According to r2SCAN+rVV10 with HSE06 band edges, the NiPS3(001)/Nb2O5(100) heterojunction has an E_v(NiPS3) - E_v(Nb2O5) of 1.94 eV and an E_c(NiPS3) - E_c(Nb2O5) of 0.82 eV.

At the r2SCAN+rVV10 level, Ba2InAsS5 [Cmc21] shows a crystal density of 4.48 g/cm³.

According to HSE06, a (011)-oriented alpha-calcium borohydride surface [Fddd] (B termination above 3 H, from the bulk band edges) has a CBM depth below vacuum of 2.63 eV.

At the r2SCAN level, La7Ni2Te2 [Imm2] shows a calculated energy gap of 0.00 eV.

At the r2SCAN level, a (100)-oriented BeTl2SiTe4 surface [I-42m] (4.2-Å-thick slab) shows a γ_surf of 0.24 J/m2.

At the r2SCAN+rVV10 level, protactinium diphosphide [P4/nmm] shows a width of the energy window where the principal components of Re ε differ in sign of 0.10 eV, a C* value in CIELAB colour space of 3, a CIELAB lightness of 78, a CIE a* of -1, a CIE 1976 colour parameter b* of -2 and a lowest plasma energy ħω_p over all polarisations of 1.76 eV.

At the r2SCAN shifted to the HSE06 gap level, Cs4Ga5Al [C2] shows a RI (long-wavelength limit) of 3.21, a high-frequency dielectric constant ε_∞ of 10.3, an index of refraction at 589 nm of 3.56, a double refraction at long wavelengths of 0.637, a birefringence at a wavelength of 589 nm of 0.589 and an optical absorption edge at 1 μm⁻¹ (direct transitions only) of 0.82 eV.

According to LAK, platinum has a volume per atom of 16.1 A^3/atom. When it is measured, the volume is 15.08 Å³/atom (diffraction).

At the r2SCAN+rVV10 level, C14H13N3 [P-1] shows a density of states effective mass for electrons of 5.9 m_0, an effective DOS N_c (T = 300 K) of 3.6e+20 cm⁻³, an E_CB2 − E_CB1 of 0.16 eV, a valence-band hole effective mass of 8.9 m_0, a hole DOS effective mass of 8.6 m_0 and an effective density of states at the valence band edge at 300 K of 6.3e+20 cm⁻³.

At the r2SCAN+rVV10 level, RbLiUSe3 [Cmcm] shows a magnitude of the U spin magnetic moment with spin-orbit coupling of 1.86 μB.

At the r2SCAN level, Rb2Ag2ZrSe4 [C222] (at p = 4 GPa) shows a hole conductivity effective mass (directional harmonic mean) of 0.853 m_0 and a median energy of optical transitions of 5.337 eV.

At the r2SCAN+SOC level, LaRuPbSi [P21/m] shows a D(E) averaged from about 0.2 eV below to about 0.2 eV above E_F of 0.389 states/eV per atom.

According to r2SCAN, K2NiF4-type strontium orthotitanate has a high-frequency dielectric constant ε_∞ of 4.55, a frequency of the lowest Γ-point optical mode of 117 cm^-1, a maximum zone-center phonon frequency with LO-TO splitting of 727 cm^-1, a frequency of the softest polar mode of 135 cm^-1 and a static birefringence Δn(0) of 4.62. When Sr2TiO4 (I4/mmm) is measured, the electronic permittivity is 4.5 (powder, infrared reflectivity fit).

According to r2SCAN, CaCo3Ga2 [P6/mmm] has a product of resistivity and electron mean free path along the least favourable axis of 20.9 ×10⁻¹⁶ Ω m².

At the r2SCAN level, a (211)-oriented CrGa4 surface [Im-3m] (2 Ga termination above CrGa2 and, on the other side, CrGa2 termination above 2 Ga) shows an avg. surface energy γ_s of 1.65 J/m2 and an average tensile surface stress (τ_11 + τ_22)/2 of 0.0 N/m.

At the SevenNet-0 (machine-learned potential) level, Y2Ta2C3 [C2/m] shows a volume per atom of 15.9 A^3/atom.